Simulation summary

4H-SiC, vacancy–Ge complex (V_C–Ge_Si) by DFT-HSE06 (remark: shallow levels aren't counted) -> q_max (most positive stable charge) 2 e, lower limit of the stable charge-state range -2 e
ZnPt2Mn (P4/mmm, No. 123) by DFT-r2SCAN -> atomic volume 15 Å³ per atom
Ra2MgPaO6 (Fm-3m) by DFT-HSE06 -> calculated band gap in one spin channel 5.63 eV
ZnInAlSe4 (I-4), holes by HSE06 with spin–orbit coupling -> maximum PF/τ at room temperature with a Seebeck coefficient of at least 100 μV/K in magnitude 9.4 ×10¹⁰ W/(m K² s)
Mg2Ga2Te2S3 (P-3m1) by a hybrid's calculation of manganese's light (HSE06 ΔSCF on r²SCAN+U's structure, scaled to measurement) -> Mn²⁺ emission energy 1.755 eV
ScCoB2 (Pnma) by DFT-r2SCAN -> EFG Vzz (Sc) -1.94 ×10²¹ V/m², Sc quadrupolar asymmetry parameter ηQ 0.27, modulus of the scandium nuclear quadrupole coupling e²Qq/h 10.3 MHz, maximum scandium nuclear quadrupole resonance (NQR) frequency 2.20 MHz, EFG Vzz (Co) -4.59 ×10²¹ V/m², Co quadrupolar asymmetry parameter ηQ 0.45
Al2PtCoFe2Ti2 (P-4m2, No. 115) by DFT-r2SCAN -> density of states at the Fermi level 0.33 per eV per atom
AlIn3P2Sb2 (Cmm2, No. 35) by DFT-r2SCAN -> lowest optical-branch frequency at the BZ center (negative for an imaginary mode) 50.84 cm^-1, direction-averaged lattice contribution to the thermal conductivity at room temperature 13.56 W/m·K, lattice thermal conductivity (κxx + κyy + κzz)/3 at room temperature with one isotope per element 13.65 W/m·K
W15Li13N28 (C2/m, No. 12) by DFT-r2SCAN -> bulk modulus 201 GPa
ordered BeS0.5Se0.5 (I-42d, No. 122), +1.6% uniaxial strain along [100] by DFT-PBEsol -> total energy per atom referenced to zero strain 1.341 meV/atom, longitudinal stress in uniaxial tension (+) or compression (−) 1.795 GPa
LaAuGa2 (R-3m) by HSE12s -> calculated energy gap 0.0 eV
Ca6MgCd3In2 (I4mm) by DFT-HSE06 -> calculated energy gap 0.0 eV
ordered Mg0.75Zn0.25O (P-43m, No. 215), N dopant on an O site (N_O) by r²SCAN with HSE06 band edges -> (0/−1) defect level above the top of the valence band 2.87 eV, (0/−1) defect level below the bottom of the conduction band 1.58 eV
AuZrCaLi (F-43m, No. 216) by SCAN+rVV10 -> calculated energy gap 0.0 eV
orthorhombic Ag2Se, conduction-band electrons by r²SCAN with spin–orbit coupling (remark: The undoped crystal's own electrons and holes change the coefficient by 10 μV/K or more up to 10¹⁹ per cm³ at 300 K, up to 10¹⁹ at 600 K and up to 10²⁰ at 900 K, and the second set's often at heavier doping and lower temperature too. Those values hang on the overlap, and on giving electrons and holes the same relaxation time. r2SCAN can close a real gap. HSE06 gives these bands no gap) -> 300 K Seebeck coefficient when doped to 1e+18 carriers per cubic centimeter -30 uV/K, 300 K Seebeck coefficient when doped to 1e+19 carriers per cubic centimeter -45 uV/K, 300 K Seebeck coefficient when doped to 1e+20 carriers per cubic centimeter -26 uV/K
monoclinic HfO2, diffusion of interstitial Fe, charge state 0, unpaired electrons: 2 by CCSD(T) embedded in RPA+ (remark: The program warned of embedding_open_shell_cut and embedding_orbital_count_uncertain; this method missed its lab check) -> activation energy for migration in the (1 0 0) plane 2.48 eV